Crystal, Space group, Theory, Result, experiment
rhombohedral dichromium triselenide, "R-3, rhombohedral", DFT-LDA, density of states within about 0.4 eV of the Fermi energy 0.429 states/eV per atom; electron spin polarization in an energy window around EF 80.89 %; max. atomic spin moment ms 2.892 μB, "ordered moment = 2.6 μB (for Cr, 6.5 K, quoted from the magnetic structure study of Adachi et al.)"
ZrNb5C6, P4/mmm, rMS-RPBEl, density of states within about 0.4 eV of the Fermi energy 0.341 states/eV per atom, -